DFT results

TiMoN2 [P63/mmc] by r2SCAN → volume per atom 9.8 Å^3/atom
Sc3In3ZrSe8 [R-3m], thulium replacing indium, defect formation energy minimized over growth conditions by r2SCAN+rVV10 with HSE06 band edges (remark: further charges may be stable) → defect formation energy E^f for a mid-gap Fermi level 2.05 eV
AgGaTeS [Cc], T = 300 K by r2SCAN+rVV10 → lattice thermal conductivity (κ_l) along [100] 0.88 W/m·K, lattice thermal conductivity along [010] 0.80 W/m·K, lattice thermal conductivity along [001] 1.1 W/m·K
Y2RuIr [P4/mmm] by r2SCAN → bulk modulus 131 GPa
Sr4SnSe5 [I4] by r2SCAN and r2SCAN+rVV10 → high-frequency dielectric constant 6.06, ionic dielectric constant 12.6, real part of the refractive index 2.46, birefringence magnitude 0.122, electronic zero-frequency reflectivity R(0) 0.178, electronic part of the polarisability (α_el) 45.0 Å³ per formula unit
CoRu7(10-11) slab [P-6m2], terminated by 2 Ru, with 2 Ru and CoRu beneath by r2SCAN → work function φ 4.56 eV
K2Li(SCN)3 [Pna21] by r2SCAN → shear modulus 8.5 GPa, Young's modulus 22.0 GPa, Poisson's coefficient ν 0.29, ρ_calc 1.76 g/cm3, modulus of hydrostatic compression 17.0 GPa, universal anisotropic index 0.31
C40 CrSi2, under biaxial strain of -0.5% in the (0001) plane by PBEsol → lowest optical phonon frequency at Γ (imaginary shown as negative) 206.5 cm⁻¹, isotropic average of the lattice thermal conductivity tensor at 300 K 26.86 W/m·K, lattice thermal conductivity perpendicular to the c axis at 300 K 24.79 W/m·K, lattice thermal conductivity in the c direction at 300 K 31.00 W/m·K, average lattice thermal conductivity of the isotopically pure crystal at 300 K 28.52 W/m·K; vs measured: unstrained CrSi2 (P6222): thermal conductivity 6 W/(m K) (ceramic, 298 K, pressed and sintered), thermal conductivity 10.5 W/(m K) (single crystal, in the basal plane, 300 K, less the electrons' part), thermal conductivity 14.5 W/(m K) (single crystal, along c, 300 K, less the electrons' part)
NdPt2B [P6222] by r2SCAN → width of the hyperbolic frequency range 0.00 eV, mean interband ε″ (800–2500 nm) 34
Ba2Zn5Ga3 [P-4m2] by r2SCAN → DOS at E_F 0.54 per eV per atom
Na2ZnSi2O6 [Fdd2] by r2SCAN → avg. on-site spring constant k of Na 57 N/m, avg. on-site spring constant k of Zn 204 N/m, avg. on-site spring constant k of Si 745 N/m, avg. on-site spring constant k of O 322 N/m
Tl4V2O7 [P-3m1] by r2SCAN → E above hull 0.0 meV atom⁻¹, crystal binding energy relative to isolated atoms 4.76 eV per atom, ρ_calc 7.21 g/cm3, heat of formation with spin-orbit effects included -1.818 eV per atom; vs measured: Tl4V2O7 (phase not stated): density 8.21 g/cm³ (292 K)